ZrTi2Ni3PdAs4 (space group Pm) by DFT-r2SCAN → modulus of rigidity 64.7 GPa, tensile modulus 169 GPa, ν 0.31, calculated density 7.43 g/cm^3, bulk modulus (K) 144 GPa, A^U 0.13
BaSrPdO3 (space group C2/m) by DFT-r2SCAN → modulus of rigidity 51.8 GPa, tensile modulus 133 GPa, ν 0.28, calculated density 6.45 g/cm^3, bulk modulus (K) 98.6 GPa, A^U 0.56
ε1-Cu3Ge by DFT-r2SCAN → modulus of rigidity 52.1 GPa, tensile modulus 140 GPa, ν 0.34, calculated density 8.84 g/cm^3, bulk modulus (K) 144 GPa, A^U 0.03
Cu2CdIn2Se5 (space group Cm) by DFT-r2SCAN → modulus of rigidity 21 GPa, tensile modulus 56 GPa
La4CoRh (space group C2/m) by DFT-r2SCAN → modulus of rigidity 10.2 GPa, tensile modulus 26.9 GPa, ν 0.32, calculated density 6.41 g/cm^3, bulk modulus (K) 19.0 GPa, A^U 2.8
Ti2AuN (space group P63/mmc) by DFT-r2SCAN → modulus of rigidity 85 GPa, tensile modulus 222 GPa
VMoAu (space group C2/m) by DFT-r2SCAN → modulus of rigidity 55.3 GPa, tensile modulus 150 GPa, ν 0.36, calculated density 12.1 g/cm^3, bulk modulus (K) 172 GPa, A^U 1.8
ZrTa2Se6 (space group C2/m) by r2SCAN+rVV10 → modulus of rigidity 28.0 GPa, tensile modulus 68.3 GPa, ν 0.22, calculated density 7.39 g/cm^3, bulk modulus (K) 34.1 GPa, A^U 3.2
ZrAgInSn (space group Pmmm) by DFT-r2SCAN → modulus of rigidity 39.2 GPa, tensile modulus 103 GPa, ν 0.32, calculated density 8.56 g/cm^3, bulk modulus (K) 94.7 GPa, A^U 0.27
BaCrP2O7 (space group P-1) by r2SCAN+U → modulus of rigidity 24.8 GPa, tensile modulus 65.5 GPa, ν 0.32, calculated density 4.15 g/cm^3, bulk modulus (K) 48.2 GPa, A^U 4.9
YMn2GeC (space group Cmcm) by DFT-r2SCAN → modulus of rigidity 69.7 GPa, tensile modulus 169 GPa, ν 0.21, calculated density 6.26 g/cm^3, bulk modulus (K) 96.3 GPa, A^U 0.29
ThCr2Si2-type BaCo2As2 (space group I4/mmm) by DFT-r2SCAN → modulus of rigidity 42.7 GPa, tensile modulus 107 GPa, ν 0.25, calculated density 6.81 g/cm^3, bulk modulus (K) 70.7 GPa, A^U 0.55
MgAu2Ga2 (space group P63/mmc) by DFT-r2SCAN → modulus of rigidity 9 GPa, tensile modulus 25 GPa
Fe2RhPt3 (space group Cmmm) by DFT-r2SCAN → modulus of rigidity 89.9 GPa, tensile modulus 238 GPa, ν 0.33, calculated density 15.6 g/cm^3, bulk modulus (K) 228 GPa, A^U 0.54
YbHg (space group Pm-3m) by DFT-r2SCAN → modulus of rigidity 26.6 GPa, tensile modulus 68.5 GPa, ν 0.29, calculated density 12.2 g/cm^3, bulk modulus (K) 53.5 GPa, A^U 0.65
Sc2SeS2 (space group Fddd) by r2SCAN+rVV10 → modulus of rigidity 41 GPa, tensile modulus 100 GPa
BiSn4Te2Se (space group P2/m) by r2SCAN+rVV10 → modulus of rigidity 21.9 GPa, tensile modulus 57.5 GPa, ν 0.31, calculated density 7.04 g/cm^3, bulk modulus (K) 51.1 GPa, A^U 2.0
PrZrN2 (space group R-3m) by DFT-r2SCAN → modulus of rigidity 129 GPa, tensile modulus 318 GPa
VPt7 (space group I4/mmm) by DFT-r2SCAN → modulus of rigidity 86.5 GPa, tensile modulus 233 GPa, ν 0.35, calculated density 19.6 g/cm^3, bulk modulus (K) 259 GPa, A^U 0.34
CrPS (space group P213) by DFT-r2SCAN → modulus of rigidity 73.9 GPa, tensile modulus 180 GPa, ν 0.22, calculated density 3.89 g/cm^3, bulk modulus (K) 107 GPa, A^U 0.21
InV3O8 (space group C2) by r2SCAN+U → modulus of rigidity 51 GPa, tensile modulus 129 GPa
ZrTiW (space group Imma) by DFT-r2SCAN → modulus of rigidity 35.5 GPa, tensile modulus 99.0 GPa, ν 0.39, calculated density 9.61 g/cm^3, bulk modulus (K) 154 GPa, A^U 1.5
NaSmCoWO6 (space group P21) by r2SCAN+U → modulus of rigidity 63.8 GPa, tensile modulus 167 GPa, ν 0.31, calculated density 7.24 g/cm^3, bulk modulus (K) 143 GPa, A^U 0.04
AgGaO(SO4) (space group C2/c) by DFT-r2SCAN → modulus of rigidity 28.1 GPa, tensile modulus 76.5 GPa, ν 0.36, calculated density 5.16 g/cm^3, bulk modulus (K) 85.5 GPa, A^U 4.1
RuRh2Al8 (space group Immm) by DFT-r2SCAN → modulus of rigidity 72.7 GPa, tensile modulus 188 GPa, ν 0.29, calculated density 5.36 g/cm^3, bulk modulus (K) 148 GPa, A^U 0.98
Gd8W7Mo5O48 (space group P1) by DFT-r2SCAN → modulus of rigidity 15 GPa, tensile modulus 38 GPa
Mg3Sb2 (space group Fdd2) by DFT-r2SCAN → modulus of rigidity 23 GPa, tensile modulus 57 GPa [lab value: Mg3Sb2 (P-3m1): shear modulus = 15.7 GPa (resonant ultrasound spectroscopy), Young's modulus = 41 GPa (approximate value)]
Hf2Zn3Al (space group R-3m) by DFT-r2SCAN → modulus of rigidity 79 GPa, tensile modulus 196 GPa
Sc5CoGa2 (space group Pbam) by DFT-r2SCAN → modulus of rigidity 43.1 GPa, tensile modulus 109 GPa, ν 0.27, calculated density 4.51 g/cm^3, bulk modulus (K) 77.0 GPa, A^U 0.51
CaYAg4 (space group Cmmm) by DFT-r2SCAN → modulus of rigidity 26.3 GPa, tensile modulus 69.9 GPa, ν 0.33, calculated density 7.24 g/cm^3, bulk modulus (K) 68.0 GPa, A^U 1.0
C6H16CoN10O8 (space group P-1) by r2SCAN+rVV10 → modulus of rigidity 14.6 GPa, tensile modulus 37.2 GPa, ν 0.27, calculated density 2.03 g/cm^3, bulk modulus (K) 22.2 GPa, A^U 1.8
VP2 (space group C2/m) by DFT-r2SCAN → modulus of rigidity 130 GPa, tensile modulus 308 GPa, ν 0.18, calculated density 4.59 g/cm^3, bulk modulus (K) 159 GPa, A^U 0.24 [lab value: density = 4.557 g/cm³ (X-ray)]